Computed values

1. MgCd4S5 [P3m1]: DFT-r2SCAN shear modulus 18 GPa, tensile modulus 48 GPa
2. Ba$_2$AgO$_3$ [Immm, no. 71]: DFT-r2SCAN shear modulus 39.6 GPa, tensile modulus 103 GPa, Poisson ratio (ν) 0.30, crystal density 6.55 g cm⁻³, bulk modulus under hydrostatic loading 83.2 GPa, universal elastic anisotropy (A$_U$) 0.52
3. Cs$_2$RhAgH$_6$ [P$\bar{3}$m1, no. 164]: DFT-r2SCAN shear modulus 9.1 GPa, tensile modulus 24.0 GPa, Poisson ratio (ν) 0.31, crystal density 4.44 g cm⁻³, bulk modulus under hydrostatic loading 18.8 GPa, universal elastic anisotropy (A$_U$) 9.1
4. strontium fluorapatite (Sr$_5$(PO$_4$)$_3$F): DFT-r2SCAN shear modulus 42.8 GPa, tensile modulus 110 GPa, Poisson ratio (ν) 0.28, crystal density 4.12 g cm⁻³, bulk modulus under hydrostatic loading 83.3 GPa, universal elastic anisotropy (A$_U$) 0.05 [measured: density 4.19 g/cm³ (apatite, synthetic)]
5. VIr$_2$Pt [Ama2, no. 40]: DFT-r2SCAN shear modulus 161 GPa, tensile modulus 414 GPa, Poisson ratio (ν) 0.29, crystal density 18.7 g cm⁻³, bulk modulus under hydrostatic loading 323 GPa, universal elastic anisotropy (A$_U$) 0.15
6. Ta$_2$Ru$_2$SbAs [Pm, no. 6]: DFT-r2SCAN shear modulus 75.2 GPa, tensile modulus 200 GPa, Poisson ratio (ν) 0.33, crystal density 11.4 g cm⁻³, bulk modulus under hydrostatic loading 198 GPa, universal elastic anisotropy (A$_U$) 0.05
7. hcp Sm [P63/mmc]: DFT-r2SCAN shear modulus 21.5 GPa, tensile modulus 53.4 GPa, Poisson ratio (ν) 0.24, crystal density 7.18 g cm⁻³, bulk modulus under hydrostatic loading 34.9 GPa, universal elastic anisotropy (A$_U$) 0.04 [measured: density 7.352 g/cm³ (β, close-packed hexagonal, 723 K); Sm (R-3m): Poisson's ratio 0.274 (polycrystal, 295 K), bulk modulus 39.4 GPa; Sm (trigonal, R-3m): shear modulus 19.5 GPa; Sm (α-Sm, R-3m): Young's modulus 49.7 GPa]
8. GeSi$_2$O$_6$ [C2/c, no. 15]: DFT-r2SCAN shear modulus 25.4 GPa, tensile modulus 56.9 GPa, Poisson ratio (ν) 0.12, crystal density 2.97 g cm⁻³, bulk modulus under hydrostatic loading 22.0 GPa, universal elastic anisotropy (A$_U$) 2.4
9. Ba$_4$RhCuZn$_2$ [P$\bar{6}$m2, no. 187]: r²SCAN+rVV10 shear modulus 5.5 GPa, tensile modulus 15.1 GPa, Poisson ratio (ν) 0.37, crystal density 4.82 g cm⁻³, bulk modulus under hydrostatic loading 17.5 GPa, universal elastic anisotropy (A$_U$) 3.0
10. KAsF$_6$ [R$\bar{3}$, no. 148]: DFT-r2SCAN shear modulus 11.4 GPa, tensile modulus 28.9 GPa, Poisson ratio (ν) 0.27, crystal density 3.43 g cm⁻³, bulk modulus under hydrostatic loading 21.0 GPa, universal elastic anisotropy (A$_U$) 0.79
11. BeCdSn$_2$As$_4$ [I$\bar{4}$, no. 82]: r²SCAN+rVV10 shear modulus 34.0 GPa, tensile modulus 86.6 GPa, Poisson ratio (ν) 0.27, crystal density 5.51 g cm⁻³, bulk modulus under hydrostatic loading 63.6 GPa, universal elastic anisotropy (A$_U$) 0.55
12. Ag12Zn11In12HfSe36 [P1]: r²SCAN+rVV10 shear modulus 15 GPa, tensile modulus 42 GPa
13. L12 NbRu$_3$ [Pm$\bar{3}$m, no. 221]: DFT-r2SCAN shear modulus 134 GPa, tensile modulus 349 GPa, Poisson ratio (ν) 0.30, crystal density 11.3 g cm⁻³, bulk modulus under hydrostatic loading 288 GPa, universal elastic anisotropy (A$_U$) 0.66
14. AgC$_3$N$_2$H$_6$S [P$\bar{1}$, no. 2]: r²SCAN+rVV10 shear modulus 7.6 GPa, tensile modulus 19.9 GPa, Poisson ratio (ν) 0.31, crystal density 2.54 g cm⁻³, bulk modulus under hydrostatic loading 16.5 GPa, universal elastic anisotropy (A$_U$) 2.2
15. Ba$_2$TiO$_4$ [I4/mmm, no. 139]: DFT-r2SCAN shear modulus 57.8 GPa, tensile modulus 148 GPa, Poisson ratio (ν) 0.28, crystal density 5.99 g cm⁻³, bulk modulus under hydrostatic loading 113 GPa, universal elastic anisotropy (A$_U$) 0.46 [measured: Ba2TiO4 (P21/c): density 5.3 g/cm³ (pycnometric)]
16. CaAg5SbO6 [P-31c]: DFT-r2SCAN shear modulus 26.0 GPa, tensile modulus 72.3 GPa, Poisson ratio (ν) 0.39, crystal density 7.09 g cm⁻³, bulk modulus under hydrostatic loading 111 GPa, universal elastic anisotropy (A$_U$) 1.9